{"formula": "I41/amd Sn(110) on Cmcm ZrSi2(021), fit 3", "xc": "r2SCAN+rVV10", "work of separation W_sep [J/m^2]": 1.51, "shortest interfacial contact distance [angstrom]": 2.57, "work function difference (Sn minus ZrSi2) [eV]": -0.351}
{"formula": "diamond cubic Si", "sg": "Fd-3m, no. 227", "case": "pair made of substitutional tin and the silicon self-interstitial", "xc": "r²SCAN", "(2+/0) transition level above the valence band [eV]": 0.52, "(0/-) acceptor level above the valence band [eV]": 0.81}
{"formula": "crystalline Ti3WC4 on amorphous ZrO2 with 4.5 O/nm² between them", "xc": "r²SCAN", "remark": "a learned potential made the glass; this method failed its lab check", "Φm,eff [eV]": 3.827}
{"formula": "ilmenite-type LiTaO3", "sg": "R-3, no. 148", "xc": "r²SCAN", "lattice vibrational free energy at 50 K [meV atom⁻¹]": 68, "lattice vibrational free energy at 100 K [meV atom⁻¹]": 66, "lattice vibrational free energy at 200 K [meV atom⁻¹]": 57, "lattice vibrational free energy at 298 K [meV atom⁻¹]": 41, "lattice vibrational free energy at 600 K [meV atom⁻¹]": -45, "lattice vibrational free energy at 1000 K [meV atom⁻¹]": -214}
{"formula": "half-Heusler LiInSn", "sg": "F-43m, no. 216", "xc": "r²SCAN", "crystallographic density Dx [g/cm³]": 5.28, "formation energy with respect to competing phases [meV atom⁻¹]": 36, "cohesive energy [eV atom⁻¹]": 2.68, "DOS at EF [per eV per atom]": 0.04}
{"formula": "jadeite (NaAlSi2O6)", "xc": "r²SCAN", "Pugh's ductility index (B/G)": 1.58, "longitudinal speed of sound [km/s]": 8.78, "transverse elastic wave velocity vt [km/s]": 5.15, "mean sound speed [km/s]": 5.71, "Debye temperature (ΘD) [K]": 787, "minimal lattice thermal conductivity (k_min) [W/mK]": 2.3, "experiment": "longitudinal speed of sound = 8.5 km/s (jadeite, single crystal, average over directions, extrapolated from high pressure to atmospheric, natural crystal, ultrasonic pulse), transverse speed of sound = 4.75 km/s (jadeite), mean speed of sound = 5.578 km/s (measured elastic constants), Debye temperature = 768 K (single crystal, from elastic constants, mean sound speed from measured single-crystal elastic constants)"}
{"formula": "Er2 Pd2 Te2 Y5", "sg": "Imm2, no. 44", "xc": "r²SCAN", "magnetic moment at the erbium sites with 4f moments omitted [μB]": 0.04}
{"formula": "SrLaAl4", "sg": "F-43m", "xc": "r²SCAN", "bare plasma frequency ωpl [eV]": 3.90, "Fermi velocity vF (rms) [×10⁵ m/s]": 5.15, "product of electrical resistivity ρ and carrier mean free path λ [×10⁻¹⁶ Ω m²]": 17.8}
{"formula": "Ag3 Al1 Ba2 Ga4", "sg": "P-4m2, no. 115", "xc": "r²SCAN", "Fermi-level density of states [per eV per atom]": 0.50}
{"formula": "Nb3Si (110) [P42/n]/LaAlO3 (110) [Pm-3m]", "xc": "r2SCAN+rVV10", "remark": "this method failed a lab check: work of separation", "work of separation W_sep [J/m^2]": 2.38}
{"formula": "Bi6 Co5 Zr6", "sg": "Pmm2, no. 25", "xc": "r²SCAN", "K0 [GPa]": 120}
{"formula": "layered LiRhO2", "xc": "PET-MAD-S 1.6+D3(BJ) (machine-learned potential)", "average volume per atom [Å³/atom]": 9}
{"formula": "Zr5Si3Bi", "sg": "P63/mcm", "xc": "r²SCAN", "electric field gradient Vzz at Si [×10²¹ V/m²]": 1.76, "η of the EFG at Si": 0.04, "electric field gradient Vzz at Bi [×10²¹ V/m²]": 60.5, "η of the EFG at Bi": 0.00, "modulus of the bismuth nuclear quadrupole coupling e²Qq/h [MHz]": 617, "highest ν_NQR(Bi) [MHz]": 103}
{"formula": "Y3AlO", "sg": "Cmcm", "xc": "r²SCAN", "NN Y–O separation [angstrom]": 2.45, "NN Y–Al separation [angstrom]": 3.06}
{"formula": "NaLiHg2F6", "sg": "R-3", "xc": "r²SCAN", "ΔHf [eV atom⁻¹]": -2.2}
{"formula": "Au1 Mg2 Pd1", "sg": "P4/mmm, no. 123", "xc": "r²SCAN", "K0 [GPa]": 98}